* HgZnS2 in #33: vdW-DF3-opt1 V/N 22.3 Å^3/atom
* CaFeTeO6 in #149: r2SCAN+U and PBEsol+U static εr 13.8
* Na3Mg2SbS6 in #12: r²SCAN enthalpy of formation -1.20 eV per atom
* ZrGe2(010) (Cmcm)/Bi2TeO5(100) (Aem2): r2SCAN+rVV10 shortest interfacial contact distance 2.05 Å, potential step due to the interface dipole 0.42 eV
* Ba2ZnHfS5 in #36: r2SCAN+SOC (remark: The undoped crystal's own electrons and holes change the coefficient by 10 μV/K or more up to 10¹⁸ per cm³ at 900 K, and the second set's often at heavier doping and lower temperature too. Those values hang on the gap, and on giving electrons and holes the same relaxation time. r2SCAN usually makes a gap too narrow. HSE06 gives these bands a gap of 1.90 eV) intrinsic thermopower at 900 K with a scattering rate proportional to the density of states -738 uV/K
* GeC6P2H18Cl4 in P21/c, (100) surface: r2SCAN+rVV10 valence band maximum below the vacuum level 6.35 eV
* double perovskite Sr2CrSbO6 in #87: r2SCAN+U shifted to the HSE06 gap static refractive index n(0) 1.97, electronic dielectric constant 3.87, index of refraction at 589 nm 2.01, optical anisotropy Δn in the long-wavelength limit 0.001, Δn(589 nm) 0.001, V-number 35
* Hf2(CN2)N2 in P-3m1: r²SCAN computed lowest direct bandgap 3.08 eV, computed band gap with SOC 2.79 eV
* U2Ta6O19 in Cmcm: r2SCAN+U density 8.94 g/cm3
* Mg4ZnO5 in #12: G0W0 with the Bethe-Salpeter equation (from r2SCAN) G0W0-BSE energy of the first direct exciton 6.41 eV, computed excitonic binding energy entering the optical bandgap 0.64 eV
* Ga4SnTe7 in #31: r2SCAN+rVV10 mean Bader effective charge QB of Ga 0.67 e, mean Bader effective charge QB of Sn 0.68 e, mean Bader effective charge QB of Te -0.48 e
* EuZn2Sn2 in #11: r²SCAN net spin moment 0.00 μB/atom
* Ag(NO3)2 in P21/c: HSE computed band gap 1.76 eV
* ScHfPt4Ga2 in #187: r²SCAN average interband ε₂ between 800 and 2500 nm 26
* Sr3Nb4O12 in #204, (100) surface, outermost layer 2 O, subsurface Nb4O4: r²SCAN E_vac − EF 2.50 eV
* Ba6RhIr in #12: r2SCAN+rVV10 (remark: metallic, and in good metals electrons carry most of the heat) B/G 1.57, longitudinal sound velocity vL 2.23 km/s, transverse acoustic velocity 1.31 km/s, mean sound speed 1.45 km/s, θ_Debye 120 K, lower limit of lattice thermal conductivity 0.21 W m-1 K-1
* RbGdSe2 in #166, at 300 kelvin: r2SCAN+rVV10 3rd-order/2nd-order force ratio in percent for thermal displacements with classical statistics 21, percentage contribution of four-phonon processes to the scattering of heat-carrying phonons 9, coherence contribution to lattice thermal conductivity in percent 2
* CdI2-type VCl2 in P-3m1: BEEF-vdW spin moment at the V site 2.46 μB
* NiIn2 in #225, (001) in-plane biaxial strain of +2%: HSE wavenumber of the lowest-lying optical phonon at the Brillouin zone centre (negative if imaginary) 123.9 1/cm
* La2HfN in #71: PET-OMat-S (machine-learned potential) bulk elastic modulus 46 GPa
* Cs2AuCl in #63, (001) in-plane biaxial strain of -1.2%: GGA-PBEsol V/N 39.4 Å^3/atom
* Ba2NiNpS5 in #36: r2SCAN+rVV10 shifted to the HSE06 gap RI at 589 nm (along a) 2.94, refractive index at 589 nm for light polarized along b 2.64, c-axis refractive index at 589 nm 2.49
* Cs3AuF2 in #26: HSE computed lowest direct bandgap 2.90 eV, computed band gap with SOC 2.81 eV, computed smallest direct gap including spin–orbit coupling (SOC) 2.83 eV
* Zn2HfO4 in #12, Ga_{Zn}, site fraction 1/10: GGA-PBEsol substitutional energy 0.84 eV
* Sr2CuAs2 in C2/m: r2SCAN+rVV10 elastic tensor component C11 97.7 GPa, elastic tensor component C12 21.9 GPa, elastic tensor component C13 40.1 GPa, elastic tensor component C22 132 GPa, elastic tensor component C23 29.1 GPa, elastic tensor component C33 96.0 GPa
* BaCu4O4 in P4/nbm: r²SCAN net spin moment 0.22 μB/atom
* InTa(PO4)2 in #12: r²SCAN electron effective mass m* 1.60 m_0
* WSeS in R3m: HSE06+D3 computed band gap 1.23 eV; vs measured: WSeS (R3m): optical gap 1.77 eV (film, 1 layer, 295 K, micro-photoluminescence peak)
* C16H14IN5 in #4: r2SCAN+rVV10 V/N 10.6 Å^3/atom
* LiYNiF6 in #102: r2SCAN+U bulk elastic modulus 70 GPa
* MnCr3(PO4)6 in #1: r2SCAN+U computed band gap 0.16 eV
* Ba2Cu in #164: LDA density of states within about 0.2 eV of the Fermi energy 0.907 states/eV per atom, mean Fermi speed 3.835 10⁵ m/s